DFT results

| Formula | Symmetry | Case | Functional | Remark | Result | expt. |
|---|---|---|---|---|---|---|
| monoclinic NbLiO$_{3}$ | P2$_{1}$/c, monoclinic | - | DFT (r2SCAN) | - | hull distance 29 meV per atom; crystal binding energy relative to isolated atoms 6.07 eV/atom; mass per unit volume 4.09 g/cc | NbLiO3 (R3c): density 4.7 g/cm³ (single crystal, Li-deficient) |
| tetragonal InRh$_{2}$Pu$_{2}$ | P4/mbm, tetragonal | - | DFT (r2SCAN) | - | plutonium 6d occupation number per atom 2.4; band center ε_6d − E$_{F}$ of occupied Pu states -2.68 eV; plutonium 5f occupation number per atom 5.3; band center ε_5f − E$_{F}$ of occupied Pu states -1.24 eV; rhodium 4d occupation number per atom 8.3; band center ε_4d − E$_{F}$ of occupied Rh states -2.60 eV | - |
| cubic MoNb$_{3}$ | Fm$\bar{3}$m, cubic | - | DFT (r2SCAN) | - | abs. cross section per particle volume (small sphere in water, 400–700 nm) 11 μm²/μm³; abs. cross section per particle volume (small sphere in water, 700–1350 nm) 4.1 μm²/μm³ | - |
| tetragonal AuNi$_{3}$Hf$_{2}$ | P4mm, tetragonal | - | DFT (r2SCAN) | - | average Bader volume of Hf 12.9 Å3; average Bader volume of Ni 14.6 Å3; average Bader volume of Au 20.7 Å3 | - |
| orthorhombic Ir$_{2}$Ba$_{5}$O$_{10}$ | C222$_{1}$, orthorhombic | (110) surface, outermost layer a half layer of Ba$_{4}$O$_{2}$, subsurface O | DFT (r2SCAN) | - | γ$_{surf}$ 0.78 J/m² | - |
| tetragonal InPtNiMg | P4/mmm, tetragonal | - | DFT (PBEsol) | - | formation energy -0.43 eV/atom | - |
| tetragonal GaInAg$_{2}$S$_{4}$ | I$\bar{4}$, tetragonal | - | DFT (r2SCAN) | - | softest optical mode frequency at q = 0 (negative if unstable) 32.31 cm⁻¹ | - |
| Zn3Mo2O9 | P21/m | Al on Zn's site, site 2a at 0 0 0, in the growth that favours it most | r²SCAN with HSE06 band edges | further charges may be stable | charge-state +1 formation energy (E$_{F}$ at the VB maximum) -2.18 eV; charge-state 0 formation energy (E$_{F}$ at the VB maximum) 0.97 eV; charge-state -1 formation energy (E$_{F}$ at the VB maximum) 5.81 eV | - |
| tetragonal NbCu$_{3}$O$_{4}$ | I$\bar{4}$2m, tetragonal | - | DFT (r2SCAN) | - | density of states at the Fermi level 0.039 per eV per atom | - |
| AlGaSb$_{2}$(001) with a Hf overlayer | - | - | r²SCAN with HSE06 band edges | this method failed a lab check: a barrier's change between two contacts on one III–V crystal; this method failed a lab check: a barrier's change between two nitrides or other such compounds on Si or Ge | n-type Schottky barrier height 0.501 eV | - |
| FeV2O4 | Fd-3m | - | AM05 | - | m$_{spin}$(Fe) 2.99 μB; m$_{spin}$(V) 1.38 μB | ordered moment 0.85 μB (spinel, for V) |
| orthorhombic BiAu$_{3}$Sr$_{2}$ | Fmmm, orthorhombic | - | DFT (r2SCAN) | - | mean E$_{vac}$ for a set of vacancies 0.95 eV | - |